- potassium lanthanum sulfide KLaS2 in R-3m, Cl incorporated on the S sublattice, at the chemical potential limit most favorable to the defect: r²SCAN+rVV10 with HSE06 band edges defect formation energy of the +1 charge state for EF at the valence band edge -2.17 eV, defect formation energy of the 0 charge state for EF at the valence band edge 1.25 eV
- Ba9Sc2Si6O24 in R-3: a search for hops corrected in HSE06 (with a learned potential, which alone relaxed some or all structures) HSE06 migration barrier of interstitial Cu along the lowest-energy path 1.30 eV
- manganese neptunium nitride MnNp3N6 in Cmc21: r2SCAN meta-GGA Mn atomic magnetic moment μ(Mn) 1.68 μ_B
- Ag3In2O12P3(010) slab in C2/c, terminated by half a layer of Ag4O4, with 2 O beneath: r2SCAN meta-GGA surface relaxation Δz of the outer O atoms (relative to the slab center, outward positive) -0.25 Å
- Cs3Sc3SnS8 in R-3m: r²SCAN+rVV10 shifted to the HSE06 gap real part of the refractive index at 589 nm with the electric field perpendicular to c 2.50, index of refraction for c-polarized light (589 nm) 2.31
- silver gallium sulfide Ag2GaS3 in Cc: r2SCAN meta-GGA E_f -0.4 eV/atom
- Ba2CoCu2O2S2 in I4/mmm: r2SCAN meta-GGA average vibrational frequency of the barium atoms 105 cm^-1, average vibrational frequency of the copper atoms 89 cm^-1, average vibrational frequency of the cobalt atoms 199 cm^-1, average vibrational frequency of the oxygen atoms 326 cm^-1, average vibrational frequency of the sulfur atoms 218 cm^-1
- TeO2 glass, interstitial N atom, mean across sites: r2SCAN meta-GGA (remark: the same calculation in HSE06 failed its lab check; a learned potential made the glass) E(0/-3) - E_VBM 1.38 eV, E(+1/-3) - E_VBM 1.37 eV
- iron cobalt germanide Fe6CoGe in P4/mmm: r2SCAN meta-GGA Co atomic magnetic moment μ(Co) 2.04 μ_B, Ge atomic magnetic moment μ(Ge) -0.07 μ_B
- Tl2FeFCl3 in Immm: DFT (PBEsol) (remark: not the ground state; without LO-TO splitting) highest phonon wavenumber at q = 0 (without LO–TO splitting) 389 cm^-1
- titanium tantalum tin carbide Ti3TaSn2C2 in P3m1, 119Sn Mössbauer parameters: r2SCAN meta-GGA average isomer shift relative to CaSnO3 or SnO2 1.99 mm/s
- Al2GeTe4 in I-4: HSE06 + spin-orbit coupling 600 K intrinsic carrier concentration 2.3e+16 per cm³, 900 K intrinsic carrier concentration 7.3e+17 per cm³
- O substituting for As at the Al(001)/GaAs(001) interface, As-terminated, 1.56·10¹⁴ at./cm²: r2SCAN meta-GGA (remark: a nearly equal site gives another shift; an idealized interface; this method failed its lab check on Si and Ge) electron Schottky barrier height 0.22 eV, Schottky barrier height to p-type material, φBp 0.74 eV
- Ni-Rh-Ir compound NiRh6Ir in C2/m: r2SCAN meta-GGA absolute local spin moment on Ni including SOC 0.81 μ_B
- calcium scandium oxide CaSc2O4 in Fd-3m: a hybrid's calculation of manganese's light (HSE06 ΔSCF on r²SCAN+U's structure, scaled to measurement) luminescence energy of divalent manganese 2.47 eV
- Sr3Pt2Zn3 in Cmcm: r2SCAN meta-GGA average Bader volume per Sr atom 20.8 Å³, average Bader volume per Pt atom 31.5 Å³, average Bader volume per Zn atom 23.8 Å³
- Co-doped W at 900 K: r2SCAN meta-GGA Gibbs energy of GB segregation -1.269 eV, segregation energy at the most favorable site -1.791 eV, ΔV per solute atom -3.483 Å³
- Ca2LaAg9 in R-3m: r2SCAN meta-GGA electric field gradient Vzz at Ca -0.04 ×10²¹ V/m², electric field gradient Vzz at La 10.2 ×10²¹ V/m², La-site field-gradient asymmetry parameter 0.00, La quadrupolar coupling constant CQ (absolute value) 50.9 MHz, highest-frequency La NQR line 10.9 MHz
- CdGeLi2O4 in Pmn21: r2SCAN meta-GGA (remark: signs depend on the cell's orientation) r33^el -0.61 pm/V, r23^el 0.15 pm/V, r13^el -0.05 pm/V, r42^el 0.14 pm/V, r51^el -0.06 pm/V
- GaAs in P42/mnm, at 600 K: r²SCAN+rVV10 force from third-order IFCs as % of that from second-order IFCs at classical thermal displacements 25, four-phonon share of heat-carrying phonon scattering in per cent 19, coherences' conductivity κC as a percentage of total lattice thermal conductivity 1
- LaY5Au6 in Cmmm: r2SCAN meta-GGA average La Bader charge 1.47 e, average Y Bader charge 1.73 e, average Au Bader charge -1.69 e
- BiClSe in Pnma: r²SCAN+rVV10 and r²SCAN frequency of the strongest IR mode 75 cm^-1, band strength A of the most intense IR absorption 507 km/mol, summed IR intensity ΣI_IR 972 km/mol, highest polar LO phonon frequency 219 cm^-1
- Y-Pt-In compound YPtIn5 in P4/mmm: r2SCAN meta-GGA Y 4d electron count per atom (filled states) 2.4, mean energy of the filled yttrium 4d states measured from the Fermi level -2.62 eV, Pt 5d electron count per atom (filled states) 9.0, mean energy of the filled platinum 5d states measured from the Fermi level -3.96 eV, In 5s electron count per atom (filled states) 1.1, mean energy of the filled indium 5s states measured from the Fermi level -6.02 eV
- CaMnF6 in Fm-3m: HSE06 hybrid DFT max abs(m) in Mn atomic spheres 2.51 μ_B